27R-SiC, -2% strain applied along the [0001] axis | r2SCAN (remark: without LO-TO splitting) | ω_max(Γ): 995 cm⁻¹ [experiment: unstrained SiC (3C (zinc blende), F-43m): highest zone-centre phonon = 797.5 cm⁻¹ (292 K, FTIR reflectance)]
CrSi in P213 | r2SCAN | Cr 3d orbital occupancy per atom: 5.3 | occupied Cr 3d band centre relative to EF: -2.20 eV | Si 3p orbital occupancy per atom: 2.8 | occupied Si 3p band centre relative to EF: -4.27 eV
orthorhombic GdCuO3 in Pnma, (100) slab, 6.2-Å-thick slab | HSE06 | maximum atom-resolved spin moment: 6.929 Bohr magnetons
Ni4(PO4)3 in I-42d, temperature: 100, grain: 60 | Boltzmann equation in r2SCAN+U | average phonon linewidth-to-frequency ratio at 100 K from the Boltzmann transport equation with r2SCAN+U: 0.26 % | κC/(κP + κC) at T = 100 K (r2SCAN+U phonon BTE): 0.73 %
Fm-3m NiSi2(110) on P63mc ZnO(11-20), fit 3 | r2SCAN+rVV10 with HSE06 band edges (remark: this method failed a lab check: a barrier's change between two metals on one substrate) | ΦBn: -0.225 eV | ΦBp: 2.75 eV
trigonal Co2Sn3 in P-3m1 | HSE06 | density of electronic states g(E) within roughly 0.2 eV on either side of the Fermi level: 0.297 states/eV per atom | Hill shear modulus: 26.42 GPa | isotropic Young's modulus in the Voigt–Reuss–Hill (VRH) scheme: 74.06 GPa | C11: 144.7 GPa | C12: 107.4 GPa | C13: 106.4 GPa
trigonal Mg2In2Se5 in P-3m1 | TASK | hole conductivity effective mass (directional harmonic mean): 0.814 m₀
monoclinic Mg2ZrS2O2 in Cm | LDA (remark: doubtful) | electron effective mass: 1.55 m₀